First-principles data

Crystal, Space group, System, Theory, Result, measured
Na₃Ca₂RhO₆, "C2/m, no. 12", -, r²SCAN shifted to the HSE06 gap, long-wavelength refractive index 2.27; high-frequency dielectric constant 5.15; zero-frequency electronic birefringence Δn(0) 0.272; birefringence value (Δn) at λ = 589 nm 1.976; direct absorption onset at α = 1 μm⁻¹ 1.80 eV, -
CsNaPtH₆, "P312, no. 149", -, HSE06, calculated VBM–CBM gap 5.07 eV, -
tetragonal spinel LiZnNbO₄, "P4₃22, no. 95", -, PBE0, cell volume per atom 11.1 A^3/atom, "volume = 11.07 Å³/atom (293 K, diffraction)"
YCo4Ga, F-43m, -3% uniaxial strain along [001], PET-OMat-S (machine-learned potential), strain energy 2.043 meV per atom; σ_uniaxial (tensile > 0) -1.652 GPa, -